Hf2 Ir1 Ru1 (space group Cmcm)
functional: DFT-r2SCAN
energy above the convex hull: 51 meV/atom
crystal binding energy relative to isolated atoms: 7.44 eV/atom
N(E_F): 0.47 per eV per atom
bare Sommerfeld coefficient: 4.44 mJ/(mol K²)
density ρ: 15.45 g/cm3
formation energy per atom including spin-orbit coupling: -0.911 eV/atom

Ba2 Ca7 Sr3 (space group P2/m)
functional: DFT-r2SCAN
energy above the convex hull: 88 meV/atom
crystal binding energy relative to isolated atoms: 1.92 eV/atom
N(E_F): 0.89 per eV per atom
bare Sommerfeld coefficient: 25.1 mJ/(mol K²)
density ρ: 2.21 g/cm3

Co2 Ga3 Sc2 (space group C2/m)
functional: DFT-r2SCAN
energy above the convex hull: 54 meV/atom
crystal binding energy relative to isolated atoms: 4.19 eV/atom
N(E_F): 0.47 per eV per atom
bare Sommerfeld coefficient: 7.70 mJ/(mol K²)
density ρ: 6.44 g/cm3

Cu4GaGe (space group Imma)
functional: DFT-r2SCAN
energy above the convex hull: 74 meV/atom
crystal binding energy relative to isolated atoms: 3.71 eV/atom
N(E_F): 0.19 per eV per atom
bare Sommerfeld coefficient: 2.70 mJ/(mol K²)
density ρ: 8.53 g/cm3

Co1 Si1 Ta4 (space group P4/mcc)
functional: DFT-r2SCAN
energy above the convex hull: 25 meV/atom
crystal binding energy relative to isolated atoms: 7.28 eV/atom
N(E_F): 0.71 per eV per atom
bare Sommerfeld coefficient: 10.02 mJ/(mol K²)
density ρ: 14.22 g/cm3
formation energy per atom including spin-orbit coupling: -0.419 eV/atom

Mo1 O4 Sr2 (space group Immm)
functional: r2SCAN+U
energy above the convex hull: 7 meV/atom
N(E_F): 0.10 per eV per atom
bare Sommerfeld coefficient: 1.61 mJ/(mol K²)
density ρ: 5.56 g/cm3
experiment: Mo1 O4 Sr2 (I4/mmm): Sommerfeld coefficient = 11.97 mJ/(mol K²) (below 10 K, by heat-pulse calorimetry, on a polycrystal)

Ba2 Rh4 Sb3 Sn1 (space group P-4m2)
functional: DFT-r2SCAN
energy above the convex hull: 31 meV/atom
crystal binding energy relative to isolated atoms: 4.43 eV/atom
N(E_F): 0.60 per eV per atom
bare Sommerfeld coefficient: 14.2 mJ/(mol K²)
density ρ: 8.39 g/cm3
formation energy per atom including spin-orbit coupling: -0.749 eV/atom

Ga1 S8 Zr4 (space group F-43m)
functional: DFT-r2SCAN
energy above the convex hull: 43 meV/atom
crystal binding energy relative to isolated atoms: 5.41 eV/atom
N(E_F): 0.50 per eV per atom
bare Sommerfeld coefficient: 15.2 mJ/(mol K²)
density ρ: 4.00 g/cm3